Computed values

## β-ferrous sulfate
r²SCAN+D4 results
formation energy per atom: -1.51 eV per atom
experiment: FeSO4 (phase not stated): formation enthalpy -928.4 kJ/mol (298 K)

## LaSi3N5 (space group P212121), at 300 K
r²SCAN results
lattice thermal conductivity: 7.8 W/m-K
κL (isotopically pure): 7.9 W/m-K
phonon thermal conductivity κph in grains of size 100 nm: 4.1 W/m-K
thermal diffusivity α (lattice only): 3.7 mm²/s
isochoric heat capacity per unit volume: 2.11 MJ/(m³ K)
anharmonic phonon linewidth as a percentage of phonon frequency (weighted by heat capacity): 0.89
experiment: thermal conductivity 4.1 W/(m K) (ceramic)

## orthorhombic ScRuIrGa (space group No. 47)
r²SCAN results
elastic constant C44: 103 GPa
elastic constant C55: 106 GPa
elastic constant C66: 76.1 GPa

## orthorhombic lithium gallate (LiGaO2) (space group No. 33)
PBE results
elastic stiffness coefficient c33: 151 GPa
elastic stiffness coefficient c44: 48.8 GPa
elastic stiffness coefficient c66: 50.8 GPa

## Cr4SnGeN2 (space group P-6m2)
r²SCAN results
principal EFG component Vzz at the Sn site: -22.3 ×10²¹ V/m²
ηQ(Sn): 0.00
principal EFG component Vzz at the Ge site: -14.8 ×10²¹ V/m²
ηQ(Ge): 0.00
magnitude of CQ(Ge): 70.3 MHz
highest Ge NQR frequency: 11.7 MHz

## orthorhombic Mn3Pd3Au2 (space group No. 65)
r²SCAN with spin–orbit coupling results
spin magnetization: 0.47 T

## amorphous Ta50Ti30La20 oxide
r²SCAN+rVV10 results
remark: a learned potential made the glass
harmonic vibrational heat capacity per unit mass at 100 K: 0.151 J/(g K)
harmonic vibrational heat capacity per unit mass at 150 K: 0.223 J/(g K)
harmonic vibrational heat capacity per unit mass at 200 K: 0.279 J/(g K)
harmonic vibrational heat capacity per unit mass at 250 K: 0.321 J/(g K)
harmonic vibrational heat capacity per unit mass at 300 K: 0.352 J/(g K)
harmonic vibrational heat capacity per unit mass at 400 K: 0.393 J/(g K)

## orthorhombic MgSi2B2O8 (space group No. 62)
r²SCAN results
B0: 117 GPa

## orthorhombic AgCuRhO4 (space group No. 74)
r²SCAN results
μ_0M_s: 0.14 T
degree of spin polarisation at the Fermi energy: -72 %

## tetragonal Ta2MnFe (space group No. 123)
r²SCAN results
formation energy per atom: -0.08 eV per atom

## monoclinic RbTlGeOSeS (space group No. 12)
r²SCAN+rVV10 results
energy above hull (E_hull): 30 meV/atom
energy of cohesion: 3.74 eV per atom
density: 5.11 g/cm³
E_form (SOC): -1.078 eV per atom

## BiSb3 (space group R-3m), neutral Bi vacancy
r²SCAN+rVV10 results
net magnetic moment of the vacancy supercell relative to the pristine supercell: 0.00 Bohr magnetons

## monoclinic SnNbF6 (space group No. 12)
r²SCAN shifted to the HSE06 gap results
static index of refraction (electronic only): 1.60
high-frequency dielectric constant: 2.57
RI at 589 nm: 1.66
optical anisotropy Δn in the long-wavelength limit: 0.033
Δn at 589 nm: 0.055
lowest photon energy with direct absorption coefficient α_dir ≥ 1 μm⁻¹: 2.28 eV

## monoclinic TaPtSe3Te (space group No. 8), +2% biaxial strain in (100), no Poisson relaxation
r²SCAN+D3(BJ) results
density of electronic states g(E) within roughly 0.2 eV on either side of the Fermi level: 0.554 states/eV per atom
elastic strain energy: 7.856 meV/atom
mean in-plane normal stress in the tension-positive convention: 2.606 GPa

## monoclinic Mn2FeReO6 (space group No. 14)
r²SCAN+U results
elastic constant C46: -3.0 GPa

## tetragonal LaZrAs (space group No. 129)
HSEsol results
minimum optical phonon frequency ω_min at the Γ point (imaginary modes negative): 89.79 cm-1

## trigonal SnGe5 (space group No. 156), P = 6 GPa
LDA results
minimum optical phonon frequency ω_min at the Γ point (imaginary modes negative): 43.85 cm-1

## hexagonal Rb3Ir2H9 (space group No. 194)
HSE06 results
calculated min. direct gap: 3.56 eV
calculated band gap with SOC: 3.46 eV
calculated minimum direct band gap with spin-orbit coupling: 3.52 eV

## Ga4SiO8 (space group C2/m), Ga on Si's site
r²SCAN with HSE06 band edges results
remark: further charges may be stable
spectral width of the emission at T = 300 K (e⁻ capture, initial q = 0): 0.76 eV

## monoclinic MgRuPt6 (space group No. 12)
r²SCAN results
μ_0M_s: 0.25 T
degree of spin polarisation at the Fermi energy: 1 %

## tetragonal Zr2FePdBi2 (space group No. 122), p-type carriers
r²SCAN with spin–orbit coupling results
remark: The undoped crystal's own electrons and holes change the coefficient by 10 μV/K or more up to 10¹⁸ per cm³ at 600 K and up to 10¹⁹ at 900 K, and the second set's often at heavier doping and lower temperature too. Those values, of which some even have their sign reversed, hang on the gap, and on giving electrons and holes the same relaxation time. HSE06 gives these bands a gap of 1.00 eV
Seebeck coefficient at 300 K and a carrier concentration of 1e+18 cm⁻³: 694 uV/K
Seebeck coefficient at 300 K and a carrier concentration of 1e+19 cm⁻³: 496 uV/K
Seebeck coefficient at 300 K and a carrier concentration of 1e+20 cm⁻³: 301 uV/K
Seebeck coefficient at 300 K and a carrier concentration of 1e+21 cm⁻³: 128 uV/K

## vaterite calcium carbonate (Ama2 model)
SevenNet-l3i5 (machine-learned potential) results
average volume per atom: 12.9 Å3/atom
experiment: volume 12.22 Å³/atom (diffraction)

## orthorhombic CaAuIn(100) (space group No. 62), t_film = 14.6 Å
r²SCAN results
surface energy per unit area: 0.91 J m-2

## orthorhombic ordered CaSe0.8Te0.2 (space group No. 71)
r²SCAN results
remark: doubtful
me*: 0.40 m_0